First-principles data

YMg₁₁Rh in C2/m | r²SCAN | orbital-resolved DOS at EF for Y 4d (eV⁻¹ per Y atom): 2.01 | orbital-resolved DOS at EF for Rh 4d (eV⁻¹ per Rh atom): 0.60
B₃₃Fe₆₇ amorphous alloy | r²SCAN (remark: a learned potential made the glass) | mass density: 7.07 g/cc
CaLu₂O₄ in Pnma | r2SCAN shifted to the HSE06 gap | photon energy at which the direct absorption coefficient reaches 1 μm⁻¹: 5.93 eV | theoretical onset–gap separation (E_onset − E_gap): 0.58 eV | photon energy at which the direct absorption coefficient reaches 10 μm⁻¹: 6.28 eV | direct absorption coefficient at 589 nm: 0.00 per μm | maximum theoretical PV efficiency for a 0.5-micrometer-thick absorber (direct absorption only): 0.0 %
YZr3N4 in Pm-3m | r²SCAN (remark: without LO-TO splitting) | highest Γ-point phonon frequency: 554 cm^-1
Na₂MgH₄ in I4/mmm | HSE06 | theoretical bandgap energy: 4.54 eV
Ba2CaO2I2 in I4/mmm | r2SCAN+rVV10 | Ca–O nearest-neighbor distance: 2.28 Å | Ba–O nearest-neighbor distance: 2.84 Å | Ca–I nearest-neighbor distance: 3.24 Å
YBi₂Cu₂O₄Se₂ in I4/mmm | r²SCAN | interband contribution to ε2 at 3 eV: 3.6 | interband contribution to ε2 at 5 eV: 5.7
Au on ZnTe(001) | r2SCAN with HSE06 band edges (remark: this method failed a lab check: a barrier's change between two contacts on one III–V crystal; this method failed a lab check: a barrier's change between two nitrides or other such compounds on Si or Ge) | electron injection barrier: 1.22 eV | hole injection barrier: 0.740 eV [experimental value: Au on ZnTe: Schottky barrier for holes 0.65 eV]
Mg₃Rh₂CuIn₃ in P6̄2m | r²SCAN | orbital-resolved DOS at EF for Rh 4d (eV⁻¹ per Rh atom): 0.49 | orbital-resolved DOS at EF for Cu 3d (eV⁻¹ per Cu atom): 0.059 | orbital-resolved DOS at EF for In 5s (eV⁻¹ per In atom): 0.083 | orbital-resolved DOS at EF for In 5p (eV⁻¹ per In atom): 0.43
AgCuIn2Se4 in I-4 | HSE06 | theoretical minimum vertical gap between the valence and conduction bands: 0.82 eV | theoretical band gap including spin-orbit coupling: 0.74 eV | theoretical smallest direct gap including spin–orbit coupling (SOC): 0.74 eV [experimental value: AgCuIn2Se4 (alloy, I-42d): band gap 1.14 eV (film, optical absorption)]
AgAlCr₄S₈ in F4̄3m | r2SCAN and PBEsol+U | static k value: 12.1
Ba₂Pd₂Al₃ in C2/m, Vac_Al[0] center, Wyckoff position 4i (0.16, 0, 0.43), Al-rich limit | r²SCAN | defect formation enthalpy ΔHf: 1.70 eV
Na₂PdS₂ in Immm | HSE06 | theoretical smallest direct gap: 2.350 eV
niobium diphosphide (NbP₂) in C2/m | HSE06 with spin–orbit coupling | S (undoped, third-best conducting axis, 300 K): 89 μV K⁻¹ | S (undoped, third-best conducting axis, 600 K): 118 μV K⁻¹ | S (undoped, third-best conducting axis, 900 K): 108 μV K⁻¹
2D heterostructure phosphorene/CdPSe₃ | r2SCAN+rVV10 with HSE06 band edges | Ec(top layer) - Ec(bottom layer): 0.013 eV
rock-salt calcium selenide | optB88-vdW | V/N: 26.2 Å3/atom